Measured properties

When YPO4 (xenotime, I41/amd, 24 atoms per cell) is measured, the unit cell volume is 286.6 Å³.
When YPdIn (Fe2P type, P-62m, 9 atoms per cell) is measured, the unit cell volume is 193.5 Å³.
When CaZn13 (cF112, Fm-3c, 112 atoms per cell) is measured, the unit cell volume is 1794 Å³.
Researchers measured CaBeB2O5 (P21/c, 36 atoms per cell, diffraction) and found that its unit cell volume is 329.7 Å³.
When Rb3Sc2Cl9 (Cs3Tl2Cl9 type, R-3c, hexagonal axes, Z = 6, Guinier powder diffraction) is measured, the unit cell volume is 2382 Å³.
Researchers measured EuRu2Ge2 (CeAl2Ga2 type, I4/mmm, Z = 2) and found that its unit cell volume is 186.6 Å³.
Researchers measured RhTe2 (C2, Pa-3, Z = 4) and found that its unit cell volume is 267.3 Å³.
Researchers measured C9H3Cl2NO2S (C2/c, Z = 8, 120 K, diffraction) and found that its unit cell volume is 1888 Å³.
When Zr2Au (I4/mmm, Z = 2, diffraction) is measured, the unit cell volume is 123.1 Å³.
When KPrTe4 (P4/nbm, 12 atoms per cell, diffraction) is measured, the unit cell volume is 418.7 Å³.
When YbRh2Si2 (I4/mmm, 10 atoms per cell) is measured, the unit cell volume is 158.3 Å³.
Researchers measured TbCo2Si2 (I4/mmm, Z = 2, diffraction) and found that its unit cell volume is 148.2 Å³.
When ZnIn2S4 (R3m, hexagonal axes, 42 atoms per cell, diffraction) is measured, the unit cell volume is 961.8 Å³.
When TaSe2 (P-3m1, 3 atoms per cell, 3 K, neutron powder diffraction) is measured, the unit cell volume is 65.25 Å³.
When LiC5O5N2H5 (P1, 18 atoms per cell, 110 K, diffraction) is measured, the unit cell volume is 171.3 Å³.
Researchers measured C14H18Cl2N6O6Pd (P-1, 47 atoms per cell, 233 K, diffraction) and found that its unit cell volume is 509.5 Å³.